Yb2CdSe4 (Fd-3m, Z = 8, diffraction) was studied experimentally, and its volume of the conventional unit cell equals 1532 Å³.
CuAlS2 (chalcopyrite, I-42d, 16 atoms per cell, 298 K) was studied experimentally, and its volume of the conventional unit cell equals 295.8 Å³.
U2N2Bi ((Na,Bi)2O2Cl type, I4/mmm, Z = 2) was studied experimentally, and its volume of the conventional unit cell equals 193.7 Å³.
As measured, CsScP2H2O8 (P21/c, 56 atoms per cell, 295 K, diffraction) is found to have a volume of the conventional unit cell of 721 Å³.
As measured, FeSe (tetragonal P4/nmm, P4/nmm, 4 atoms per cell, polycrystal, 70 K, neutron powder diffraction) is found to have a volume of the conventional unit cell of 77.5 Å³.
As measured, Cu3Au (Cu3Au I, Pm-3m, 4 atoms per cell, 291 K, X-ray diffraction) is found to have a volume of the conventional unit cell of 52.64 Å³.
As measured, TlEuS2 (alpha-NaFeO2 type, R-3m, hexagonal axes, Z = 3) is found to have a volume of the conventional unit cell of 328.4 Å³.
As measured, NbCu3S4 (P-43m, 8 atoms per cell, X-ray diffraction) is found to have a volume of the conventional unit cell of 166.4 Å³.
LaNi5 (CaCu5 type, P6/mmm, Z = 1, annealed at 1000 °C for 12 days, X-ray diffraction) was studied experimentally, and its volume of the conventional unit cell equals 86.67 Å³.
As measured, CsCdInTe3 (C2/c, 96 atoms per cell, 293 K, diffraction) is found to have a volume of the conventional unit cell of 3799 Å³.
LaFe4Sb12 (Im-3, 34 atoms per cell, powder, X-ray diffraction) was studied experimentally, and its volume of the conventional unit cell equals 763.4 Å³.
CuGaSe2 (chalcopyrite, I-42d, 16 atoms per cell, 298 K) was studied experimentally, and its volume of the conventional unit cell equals 347.6 Å³.